crystal	symmetry	case	functional	remark	result	measured
Ca2Mn2O5	Pbam	-	r2SCAN+U	-	electrons per atom (filled shells, Mn 3d) 5.0; band centre from the valence band top (filled shells, Mn 3d) -3.37 eV; electrons per atom (filled shells, O 2p) 5.2; band centre from the valence band top (filled shells, O 2p) -2.66 eV	-
Ni2Pd3Te5Se5	Cm	-	r2SCAN+rVV10	-	volume 21.2 Å³/atom	-
FrLaHgS3	Cmcm	-	r2SCAN+rVV10	-	nearest neighbours (Hg–S) 2.48 Å; nearest neighbours (La–S) 2.90 Å; nearest neighbours (Fr–S) 3.57 Å	-
Ti3Ta3Si4	Amm2	(001)-oriented surface, outermost layer a half layer of Si, subsurface Ti2Si2	r2SCAN	-	work function 4.84 eV	-
Cr9(PO4)8	P-1	-	HSE06	-	sizes of the largest moments within atomic spheres (Cr) 3.21 μB	-
A15 Nb3Ir	-	-	HSE06	-	density of states within about 0.2 eV of the Fermi level 0.270 states/eV per atom	-
Ti2Pt8Si	Immm	-	r2SCAN	-	interband ε2 (3 eV) 26; interband ε2 (5 eV) 8.4	-
K2CaMnI6	R-3	-	HSE06	-	sizes of the largest moments within atomic spheres (Mn) 4.63 μB	-
vacancy-ordered double perovskite Cs2WCl6	-	-	r2SCAN+U+rVV10	-	energy above hull 0.0 meV/atom; density 4.14 g/cm³	-
Ag2Te2Se	P-1	-	r2SCAN+rVV10	-	elastic constant (C11) 39.2 GPa; elastic constant (C12) 28.3 GPa; elastic constant (C13) 21.6 GPa; elastic constant (C22) 75.4 GPa; elastic constant (C23) 37.2 GPa; elastic constant (C33) 48.6 GPa	-
YNiBC	P4/nmm	-	r2SCAN + spin-orbit coupling	The undoped crystal's own electrons and holes change the coefficient by 10 μV/K or more up to 10²¹ per cm³ at 300 K, up to 10²¹ at 600 K and up to 10²¹ at 900 K, and the second set's often at heavier doping and lower temperature too. Those values, of which some even have their sign reversed, hang on the overlap, and on giving electrons and holes the same relaxation time. r2SCAN can close a real gap. HSE06 gives these bands no gap	undoped Seebeck coefficient with scattering by density of states (300 K) 10 μV/K; undoped Seebeck coefficient with scattering by density of states (600 K) 20 μV/K; undoped Seebeck coefficient with scattering by density of states (900 K) 21 μV/K	-
AgCO2N6	P2/c	-	r2SCAN	-	energy above hull 772 meV/atom; cohesive energy 4.14 eV/atom; density 3.22 g/cm³	-
α-Cu3(AsO4)2	P21/c	-	r2SCAN	-	energy above hull 16 meV/atom; cohesive energy 4.15 eV/atom; density 5.30 g/cm³	density = 5.18 g/cm³ (lammerite)
Ba2PtAu6Zn	C2/m	-	r2SCAN	-	reflectance (450 nm) 47 %; reflectance (550 nm) 48 %; reflectance (633 nm) 48 %; reflectance (650 nm) 49 %	-
FrKH2	R-3m	-	r2SCAN+rVV10	-	field gradient Vzz (Fr) -22.2 ×10²¹ V/m²; field gradient's asymmetry (Fr) 0.00; field gradient Vzz (K) 1.41 ×10²¹ V/m²; field gradient's asymmetry (K) 0.00; quadrupole coupling size (K) 2.05 MHz; highest NQR line (K) 1.02 MHz	-
ZrAuGe2	P4/nmm	-	BLYP	-	calculated band gap 0.00 eV	-
BeO	P42/mnm	-	GW (G0W0@PBEsol)	-	calculated band gap 9.95 eV	BeO (wurtzite, P63mc): band gap = 10.6 eV
orthorhombic Sc2Mo3O12	-	chlorine substituting for oxygen (ClO), site 8d at 0.17 0.36 0.2, in the growth that favours it most	r2SCAN with HSE06 band edges	further charges may be stable	formation energy with Fermi level in mid gap 0.26 eV	-
Ti5Te6	P-3m1	-	r2SCAN+rVV10	the magnetic order is undecided	magnetic moment 0.01 μB/atom	-
Al3C2N	P21/m	-	r2SCAN	-	calculated least direct gap 0.46 eV	-
ordered ZrPdCuIn0.5Al0.5	P-4m2	-	r2SCAN	-	shear modulus 43.9 GPa; Young's modulus 120 GPa; Poisson ratio 0.36; density 8.38 g/cm³; hydrostatic bulk modulus 145 GPa; universal anisotropy index 1.5	-
Mg2B24C	P-4n2	(001) surface, ending in half a plane of B over Mg, from the bulk band edges	HSE06	-	surface electron affinity 2.09 eV	-
VNiSi	Pnma	-	PBEsol+DMFT at 600 K with a fixed double counting	-	magnetic ions' share of the states at the poorer edge of the gap by DMFT, taken as 0 if there is no gap or a wide band sets it 0.00 %	-
Ir4GeSi3	Pm	-	r2SCAN	-	states at the Fermi level 0.46 per eV per atom	-